Simulation summary

We ran BEEF-vdW on Hf incorporated on the W sublattice in tetragonal BaWO4 (1/4 substitution) and found that its net magnetic moment of the simulation cell (spin only) is 2 μB and its largest atomic spin magnetic moment is 0.531 μB. When C2H6KN4O4P (space group Fdd2) is calculated with r²SCAN+rVV10, the hull distance is 30 meV atom⁻¹, the atomisation energy per atom is 4.58 eV per atom and the density is 2.08 g/cm^3. We ran DFT (PBEsol) on Ag2 Cd1 S1 Sn1 Te3 (space group Cm) (Cm chemical order, 50% hetero-pairs) and found that its formation energy from the elements is -0.2 eV per atom. We ran r²SCAN + spin-orbit coupling on Rh2CoGa intermetallic (space group Fm-3m) and found that its mL(Rh) with spins along the a direction is 0.019 μB and its mL(Co) with spins along the a direction is 0.112 μB. We ran optB86b-vdW on L21 ZrRu2Sn and found that its Poisson's ratio (Hill) is 0.280, its longitudinal wave velocity of the polycrystalline aggregate is 5.818 km/s, its S-wave velocity of the polycrystalline material is 3.216 km/s and its Debye temperature (elastic) is 417.8 K. We ran DFT (r2SCAN) on TiPdAu4 intermetallic (space group C2/m) and found that its first-neighbor distance r(Au–Au) is 2.78 Å and its minimum Ti–Pd interatomic distance is 2.81 Å. When C incorporated on the O sublattice in B-type Sc2O3 (space group C2/m) (2a position with (x, y, z) = (0, 0, 0)) is calculated with r²SCAN with HSE06 band edges (remark: further charges may be stable), the (4+/3+) CTL above the VBM is 1.89 eV, the (4+/3+) CTL below the CBM is 3.34 eV, the (3+/2+) CTL above the VBM is 1.96 eV, the (3+/2+) CTL below the CBM is 3.27 eV, the (2+/+) CTL above the VBM is 2.50 eV and the (2+/+) CTL below the CBM is 2.73 eV. We ran DFT (r2SCAN) on the neodymium manganese silicide NdMn2Si2 (space group I4/mmm) (remark: 4f moments left out) and found that its maximum local magnetic moment is 3.44 μB, its μ_0M_s is 0.00 T, its abs(P(EF)) is 0.00 % and its magnetic energy difference ΔE = E_other − EFM (lowest-energy other order) is -84 meV per magnetic atom. In the lab, NdMn2Si2 (I4/mmm) shows an ordered moment of 2.83 μB (for Nd, 1.6 K, neutron diffraction) and a saturation moment per atom of 1.03 μB (ThCr2Si2 type, powder, 4.2 K, at 20 kOe, Faraday method). We ran DFT (r2SCAN) on the potassium copper telluride KCu3Te2 (space group C2/m) and found that its hole effective mass along b is 0.15 mₑ, its effective mass of holes at 10° to the a-axis is 3.0 mₑ and its valence-band hole effective mass at an angle of 10° to the reciprocal axis c* is 12 mₑ. We ran r²SCAN+U on the manganese tin fluoride Mn2SnF6 (space group C2/m) and found that its hull distance is 75 meV atom⁻¹, its density is 4.00 g/cm^3 and its SOC-corrected formation energy is -2.696 eV per atom. When Ru(0001) on a CaWO4(112) substrate is calculated with r²SCAN+rVV10 (remark: this method failed a lab check: a work of adhesion's change between two substrates), the interface separation energy is 0.96 J m-2, the Wad (capped at 2γ_metal) is 0.96 J m-2 and the contact angle (CA) is 135 deg. We ran r²SCAN+rVV10 on Cl1 Cu1 I2 (space group P2_1/m) and found that its hole DOS effective mass is 2.3 mₑ, its valence-band effective DOS at room temperature is 8.8e+19 cm⁻³ and its energy separation ΔE to the next valence band is 0.00 eV.